We ran r2SCAN+rVV10 with HSE06 band edges on Fm-3m TiN(100) on I41/amd HfSiO4(110) (remark: this method failed a lab check: a barrier's change between two metals on one substrate) and found that its n-type barrier height is 1.75 eV and its p-type barrier height is 5.54 eV. We ran r2SCAN+rVV10 on Rb₄Cd₃SnCl₁₂ (#229) and found that its average QTAIM charge of Rb is 0.90 e, its average QTAIM charge of Cd is 1.22 e, its average QTAIM charge of Sn is 1.39 e and its average QTAIM charge of Cl is -0.72 e. When Ho₆FeSb₂ (#189) is calculated with r2SCAN+rVV10, the resistivity–mean free path product along the worst axis is 35.3 ×10⁻¹⁶ Ω m² and the charge-current spin polarization P_j is 16 %. We ran DFT (r2SCAN) on NaPdPtO₄ (#74) and found that its electron effective mass is 1.40 mₑ. We ran DFT (r2SCAN) on EuIrGe₂ (#63) and found that its rigidity modulus is 31.1 GPa, its Young modulus is 84.5 GPa, its Poisson ratio (ν) is 0.36, its density is 9.91 g/cc, its bulk modulus is 97.9 GPa and its Ranganathan–Ostoja-Starzewski anisotropy index is 0.47. We ran DFT (r2SCAN) on Y₂CBi (#194) and found that its ratio of absorption cross-section to particle volume for a small sphere suspended in water at wavelengths of 400 to 700 nm is 23 μm²/μm³ and its ratio of absorption cross-section to particle volume for a small sphere suspended in water at wavelengths of 700 to 1350 nm is 5.6 μm²/μm³. When CaGa₃Al₄ (#123) is calculated with DFT (r2SCAN), the unscreened plasma energy of the conduction electrons is 4.90 eV, the minimum unscreened plasma energy over polarizations is 2.43 eV, the first (lowest) plasmon energy is 13.90 eV, the plasmonic FOM (−Re ε/Im ε) at 633 nm is 0.10, the solar absorptance α_s (opaque) is 36 % and the T_lum (film thickness 10 nm) is 14 %. We ran DFT (PBEsol) on CuAlTe2 (I-42d) (-3% biaxial strain in the (100) plane) (remark: without LO-TO splitting) and found that its ω_max(Γ) is 325 cm^-1. When ZrH₂Se (#160) is calculated with DFT (r2SCAN), the electron effective mass is 0.54 mₑ. When PbMg7Cd8Te8Se8 (P1) is calculated with HSEsol, the total magnetic moment per atom is 0.0 μ_B/atom. When electrons as charge carriers in AlSiP₃ (#62) is calculated with r2SCAN with spin–orbit coupling (remark: The undoped crystal's own electrons and holes change the coefficient by 10 μV/K or more up to 10¹⁸ per cm³ at 600 K and up to 10¹⁹ at 900 K, and the second set's often at heavier doping and lower temperature too. Those values hang on the gap, and on giving electrons and holes the same relaxation time. r2SCAN usually makes a gap too narrow. HSE06 gives these bands a gap of 0.87 eV), the 300 K Seebeck coefficient when doped to 1e+18 carriers per cubic centimeter is -404 μV K⁻¹, the 300 K Seebeck coefficient when doped to 1e+19 carriers per cubic centimeter is -214 μV K⁻¹ and the 300 K Seebeck coefficient when doped to 1e+20 carriers per cubic centimeter is -70 μV K⁻¹. We ran r2SCAN+rVV10 on C₁₃H₁₅NO₅S (#2) and found that its electron effective mass at 11° from the normal to the bc plane is 1.2 mₑ, its conduction-band effective mass at 3° from the c axis is 3.7 mₑ and its effective electron mass at 2° to the b* axis is 38 mₑ. We ran DFT (r2SCAN) on Zr₂InN (#160) and found that its bulk resistivity × MFP, basal plane is 16.31 10⁻¹⁶ Ω m² and its bulk resistivity × MFP, c direction is 22.92 10⁻¹⁶ Ω m². We ran DFT (r2SCAN) on TbMgNi (#63) and found that its Re(ε) at 633 nm is -9.7 and its imaginary relative permittivity (2nk) at 633 nm is 21. We ran r2SCAN+rVV10 on Ba₂Cu₂ZrSe₅ (#12) and found that its electron mass parallel to the b-axis is 0.26 mₑ, its m_e* at 15° from [101̄] is 0.49 mₑ and its m_e* at 9° from [101] is 3.4 mₑ. When Nb₅Zn (#123) is calculated with DFT (r2SCAN), the unscreened plasma energy of the conduction electrons is 5.48 eV, the minimum unscreened plasma energy over polarizations is 4.28 eV, the first (lowest) plasmon energy is 11.09 eV, the plasmonic FOM (−Re ε/Im ε) at 633 nm is 0.30, the solar absorptance α_s (opaque) is 33 % and the T_lum (film thickness 10 nm) is 18 %. We ran r2SCAN+rVV10 on In₀.₆₉Zn₀.₃₁O₁.₃₄ glass (remark: a learned potential made the glass) and found that its electronic dielectric constant is 4.57 and its static dielectric constant (electronic + ionic) is 16.1. We ran DFT-LDA on In₂Al₃As₃P₂ (#160) and found that its reciprocal of the direction-averaged inverse hole effective mass is 0.190 mₑ. When Ga on Al's site in BaGaAlTe4 (P4/nbm) (in the growth that favours it most) is calculated with r2SCAN+rVV10 with HSE06 band edges, the E_f(q = 0, E_F = E_VBM) is 0.00 eV. When CsPuTe₂ (#166) is calculated with r2SCAN+rVV10, the effective mass of holes in the a–b plane is 0.26 mₑ and the m_h* along c is 2.6 mₑ. When Sr₂SnO₄ (#138) is calculated with TASK, the theoretical bandgap is 4.6 eV. In experiments on Sr2SnO4 (Cmce), the optical gap is 4.6 eV (roughly, at an unstated temperature, by optical absorption). When Y₄C₂O (#74) is calculated with DFT (r2SCAN), the distance to the convex hull is 40 meV/atom, the cohesive energy is 6.19 eV atom⁻¹ and the density is 5.12 g/cc. We ran r2SCAN+rVV10 on Rb₂SrUS₄ (#10) and found that its S 3p-band center vs. VBM (occupied states) is -2.64 eV. When RbInSe₂ (#15) is calculated with r2SCAN+rVV10, the average Bader volume per Rb atom is 29.5 Å³, the average Bader volume per In atom is 20.7 Å³ and the average Bader volume per Se atom is 41.1 Å³.